Calculated properties

Within hybrid DFT (HSE06), orthorhombic Al<sub>3</sub>BSb<sub>4</sub> in Amm2 is found to have a computed bandgap energy of 0.41 eV.

monoclinic W<sub>2</sub>VS<sub>3</sub>Se<sub>3</sub> in Cm (under biaxial strain of -1.5% in the (100) plane) was studied in rev-vdW-DF2, where its computed bandgap energy equals 0.00 eV.

rhombohedral Pb<sub>10</sub>Hf<sub>3</sub>Sn<sub>7</sub>O<sub>30</sub> in R3 was studied in r2SCAN+rVV10, where its computed bandgap energy equals 3.17 eV.

orthorhombic strontium monoaluminate (SrAl<sub>2</sub>O<sub>4</sub>) in Ama2 was studied in hybrid DFT (HSE06), where its computed bandgap energy equals 5.57 eV. Experimentally, SrAl2O4 (P21) has a band gap of 6.5 eV.

Within hybrid DFT (HSE06), triclinic C<sub>20</sub>H<sub>20</sub>Cl<sub>2</sub>MnN<sub>4</sub>O<sub>2</sub> in P-1 is found to have a computed bandgap energy of 2.76 eV.

monoclinic BeZn<sub>5</sub>SSe<sub>5</sub> in Pm (pressure: 0.5 GPa) was studied in B1WC, where its computed bandgap energy equals 2.63 eV.

Within hybrid DFT (HSE06), tetragonal Zn<sub>2</sub>AsI in I-42d is found to have a computed bandgap energy of 2.30 eV.

monoclinic Rb<sub>2</sub>YPuTe<sub>4</sub> in P2/m was studied in hybrid DFT (HSE06), where its computed bandgap energy equals 1.96 eV.